Computed values

Formula	Space group	Case	Method	Result	experimental value
CuRbH2	Immm, #71	temperature: 600, bands: hse06, doping: 21	r²SCAN's bands fitted to HSE06's (with spin-orbit coupling)	band gap Eg used in the calculation (HSE06 including spin–orbit interaction, overlap counted as negative) 2.37 eV	-
YInO3 (yttrium indium oxide)	R3c, #161	-	DFT-r2SCAN	formation energy ΔEcp relative to the most competing phases 46 meV per atom	-
Ni3MnCl8	R-3m	-	r²SCAN+U+rVV10	largest local moment 4.46 μB; magnetization 0.00 T; energy advantage of parallel spin alignment over the best alternative arrangement -1 meV per magnetic atom	-
ZnMgO2	P-4m2, #115	-1% equibiaxial strain in (100)	DFT-PBEsol	c 4.436 Å; density 4.324 g/cm3; average nearest-neighbor distance 1.962 Å; shortest bond length from Mg to its first coordination sphere 1.957 Å; longest Mg–neighbour distance in the first coordination sphere 1.961 Å; out-of-plane strain normal to (100) 0.849 %	-
antifluorite potassium sulphide	-	under an applied pressure of 6 GPa	DFT-PBEsol	lowest ω_opt(Γ) (< 0 if imaginary) 162.6 cm⁻¹; mean phonon thermal conductivity κph at a temperature of 300 K 7.515 W m⁻¹ K⁻¹; average lattice thermal conductivity of the isotopically pure crystal at room temperature 7.578 W m⁻¹ K⁻¹	-
Mg (magnesium)	I4/mmm, #139	compare: elements	RPBE	RPBE equilibrium volume 23.70 Å3/atom; RPBE enthalpy of formation ΔHf at 0 K 0.029 eV/atom	Mg (P63/mmc): volume 23.79 Å³/atom (diffraction)
BaNiF4 (barium nickel fluoride)	Cmc21, #36	-	DFT-r2SCAN	ΔHf -3.2 eV/atom	-
Fe2O(PO4)	C2/c	-	r²SCAN+U	largest altermagnetic band splitting 0.55 eV; average altermagnetic spin splitting 0.192 eV; energy of the lowest non-altermagnetic order relative to the lowest altermagnetic order 25.5 meV per magnetic atom	-
Zr3LiPO5	P3m1, #156	-	DFT-HSE06	computed direct gap Eg^dir 1.52 eV; density 5.11 g/cm3; formation energy ΔEcp relative to the most competing phases 178 meV per atom	-
BeZnS2	P-4m2	-	GW (G₀W₀@PBEsol)	computed lowest direct band-gap energy E_dir 4.335 eV	-
SnLaLi2	Fm-3m, #225	-	DFT-r2SCAN	r2SCAN resistivity of a square wire of width 8 nm at room temperature 46.5 uOhm cm	-
LiHS (lithium hydrosulfide)	Ama2, #40	-	DFT-PBE	net spin moment 0.0 μ_B/atom	-
PtGeSe	Pca21, #29	-	r²SCAN+rVV10	ΔHf -0.6 eV/atom	-
InS (indium monosulfide)	C2/m, #12	ultrathin sheet, 2-layer	PBE+D3(BJ)	surface ionisation energy 5.8 eV	-
B4As2Cl4	Fdd2, #43	-	r²SCAN+rVV10	net spin moment 0.0 μ_B/atom	-
IrNb	Pmma, #51	-	PW91	density of electronic states g(E) within roughly 0.2 eV on either side of the Fermi level 0.966 states/eV per atom; average vF 4.250 10⁵ m/s	-
Hf2LuNaO6	Pmn21, #31	-	DFT-HSE06	computed direct gap Eg^dir 6.53 eV	-
Na3KI4	Pm-3m, #221	-	PET-OMAD-S (machine-learned potential)	bulk modulus K 14 GPa	-
ZrBaSe2	P4/mmm, #123	-	DFT-r2SCAN	largest local moment 1.08 μB; magnetization 0.00 T; absolute spin polarisation at the Fermi level 0.0 %; energy advantage of parallel spin alignment over the best alternative arrangement -105 meV per magnetic atom	-
mu-Fe7Ta6	-	-	DFT-r2SCAN	ΔHf -0.1 eV/atom	-
ZrMoTiC	P63mc, #186	-	DFT-PBEsol	ΔHf -0.3 eV/atom	-
Al2Te5	C2/m, #12	-	DFT-HSE06	computed direct gap Eg^dir 1.85 eV; computed band gap with SOC 1.39 eV	-
MnLiP2	P63/mmc, #194	-	DFT-r2SCAN	ΔHf -0.4 eV/atom	-
Cd2SeTe	P3m1	As substituting for Se, 1 in 9	DFT-r2SCAN	lattice parameter a 4.473 Å; c 7.370 Å; ⟨dNN⟩ (dopant site, 4-fold coordination) 2.592 Å; change in cell volume per atom -0.299 %	-
SnTi2O6	P21/c, #14	-	DFT-r2SCAN	cell volume per atom 11 Å3/atom	-
In2S3 (indium(III) sulfide)	R-3c, #167	-	r²SCAN+rVV10	cell volume per atom 22 Å3/atom	volume 21.83 Å³/atom (diffraction)
AlGaCa2Si2	P-6m2, #187	-	r²SCAN+rVV10	net spin moment 0.0 μ_B/atom	-
Na2FeO4 (sodium ferrate)	Cmcm, #63	-	r²SCAN+U	largest local moment 1.40 μB; magnetization 0.00 T; energy advantage of parallel spin alignment over the best alternative arrangement -3 meV per magnetic atom	-
cubic boron arsenide	F-43m, #216	-1.2% equibiaxial strain in (111)	DFT-PBEsol	lowest ω_opt(Γ) (< 0 if imaginary) 701.4 cm⁻¹; mean phonon thermal conductivity κph at a temperature of 300 K 1217 W m⁻¹ K⁻¹; phonon thermal conductivity perpendicular to the c-axis at room temperature 1222 W m⁻¹ K⁻¹; c-axis phonon thermal conductivity κph at room temperature 1208 W m⁻¹ K⁻¹; average lattice thermal conductivity of the isotopically pure crystal at room temperature 1391 W m⁻¹ K⁻¹	unstrained BAs (F-43m): thermal conductivity 1500 W/(m K) (295 K, nanosecond TDTR); unstrained BAs (cubic, F-43m): thermal conductivity 1300 W/(m K); unstrained BAs (zincblende, F-43m): thermal conductivity 1180 W/(m K) (single crystal, 298 K, isotopically pure 11B, highest of many spots, time-domain thermoreflectance)
SnSi3	P-4m2, #115	-	DFT-r2SCAN	lattice parameter a 4.032 Å; c 5.754 Å; density 3.603 g/cm3; average nearest-neighbor distance 2.438 Å; shortest bond length from Si to its first coordination sphere 2.397 Å; longest Si–neighbour distance in the first coordination sphere 2.561 Å	-
IrFeO4	P21/c, #14	-	r²SCAN+U	largest local moment 3.91 μB; magnetization 0.00 T; absolute spin polarisation at the Fermi level 0.0 %; energy advantage of parallel spin alignment over the best alternative arrangement -73.8 meV per magnetic atom	-
Ga2PSb	R-3m, #166	-	DFT-PBEsol	product of resistivity and electron mean free path in the ab plane 8.479 10⁻¹⁶ Ω m²; out-of-plane (c-axis) ρλ product 9.572 10⁻¹⁶ Ω m²	-